- eta-AuSn4 (Ccce, #68), +1.6% uniaxial strain along [001]: DFT (PBEsol) mean atomic volume 25.0 Å3/atom; vs lab value: unstrained AuSn4 (Aea2): volume = 24.84 Å³/atom (diffraction)
- K2Sr2USe6 (C2/m): r2SCAN+rVV10 absolute value of eQV_zz/h at the strontium nucleus 18.1 MHz, Sr NQR frequency ν_NQR (highest line) 3.02 MHz, EFG Vzz (U) -1.46 ×10²¹ V/m², EFG asymmetry parameter η at the U site 0.44